Simulation summary

CdAg2C2O6 [P-3] by HSE06+BSE -> binding energy of the lowest direct exciton 0.837 eV, energy of the lowest bright exciton 3.311 eV, refractive index at 589 nm with excitons 1.894
orthorhombic TlNbF8 [Amm2] by G0W0+BSE -> binding energy of the lowest direct exciton 1.178 eV, reflectance at 589 nm 7.160 %, refractive index at 589 nm 1.731
tetragonal carbon diselenide [P42/mnm], applied [110]–[001] shear of +2.25% by HSE06+BSE -> binding energy of the lowest direct exciton 2.228 eV
monoclinic C8H2Cl4O4 [C2/m], at p = 6 GPa by G0W0+BSE -> binding energy of the lowest direct exciton 1.215 eV, energy of the lowest bright exciton 4.034 eV, refractive index at 589 nm with excitons 1.986
trigonal NaSrInF6 [P312] by HSE06+BSE -> binding energy of the lowest direct exciton 2.350 eV, energy of the lowest bright exciton 5.545 eV, refractive index at 589 nm with excitons 1.502
α-cristobalite germanium oxide, applied [100]–[001] shear of +3.6% by HSE06+BSE -> binding energy of the lowest direct exciton 0.968 eV, refractive index at 589 nm with excitons 1.733 [experiment: unstrained GeO2 (quartz, P3121): refractive index 1.735]
tetragonal lanthanum orthoniobate [I41/amd] by HSE06+BSE (remark: doubtful) -> binding energy of the lowest direct exciton 0.859 eV, energy of the lowest bright exciton 5.011 eV, refractive index at 589 nm with excitons 2.050 [experiment: LaNbO4 (fergusonite, C2/c): refractive index 2.094 (single crystal, middle principal value)]
B2 caesium bromide by G0W0+BSE -> binding energy of the lowest direct exciton 0.720 eV, energy of the lowest bright exciton 6.465 eV, refractive index at 589 nm with excitons 1.738 [experiment: refractive index 1.6779 (at 1000 nm, 293 K)]
K2NiF4-type distrontium titanate by HSE06+BSE -> binding energy of the lowest direct exciton 0.511 eV, energy of the lowest bright exciton 3.160 eV, refractive index at 589 nm with excitons 2.246
tetragonal lanthanum orthoarsenate [I41/amd], cell parameters taken from LaVO4 by HSE06+BSE (remark: doubtful) -> binding energy of the lowest direct exciton 0.894 eV, refractive index at 589 nm with excitons 1.890
orthorhombic tellurium(IV) oxide [Fdd2], uniaxial strain ∥ [010]: +2% by HSE06+BSE -> binding energy of the lowest direct exciton 0.540 eV, energy of the lowest bright exciton 4.565 eV, refractive index at 589 nm with excitons 2.335 [experiment: unstrained TeO2 (P41212): refractive index 2.27 (at 633 nm)]
monoclinic YAlCl6 [C2], +1% equibiaxial strain in (001) by HSE06+BSE -> binding energy of the lowest direct exciton 1.435 eV, energy of the lowest bright exciton 4.735 eV, refractive index at 589 nm with excitons 1.882
Cs2AlHF4 [P4/mmm] by HSE06+BSE -> binding energy of the lowest direct exciton 1.327 eV, energy of the lowest bright exciton 5.031 eV, refractive index at 589 nm with excitons 1.553
trigonal magnesium carbonate [P321], uniaxial strain ∥ [0001]: -2% by G0W0+BSE -> binding energy of the lowest direct exciton 2.980 eV, energy of the lowest bright exciton 7.268 eV, refractive index at 589 nm with excitons 1.652 [experiment: unstrained MgCO3 (magnesite, R-3c): refractive index 1.65 (at 589 nm, mean of the principal indices)]
CaSc2ZrO6 [R3], at 5 GPa by HSE06+BSE -> binding energy of the lowest direct exciton 0.899 eV, energy of the lowest bright exciton 5.330 eV, refractive index at 589 nm with excitons 2.141
InNbO4 [C2/c] by HSE06+BSE -> binding energy of the lowest direct exciton 0.526 eV, reflectance at 589 nm 15.30 %, refractive index at 589 nm 2.285
InCl3, sheet, on the lattice of InBr3 by HSE06+BSE -> binding energy of the lowest direct exciton 2.166 eV, energy of the lowest bright exciton 2.883 eV
orthorhombic calcium dioxide [Immm] by HSE06+BSE -> binding energy of the lowest direct exciton 2.100 eV
monoclinic Si2S3O [C2], +1% equibiaxial strain in (010) by HSE06+BSE -> binding energy of the lowest direct exciton 0.540 eV, refractive index at 589 nm with excitons 2.279
monoclinic KAgB2O4 [Cm] by G0W0+BSE -> binding energy of the lowest direct exciton 1.592 eV, energy of the lowest bright exciton 5.772 eV, refractive index at 589 nm with excitons 1.602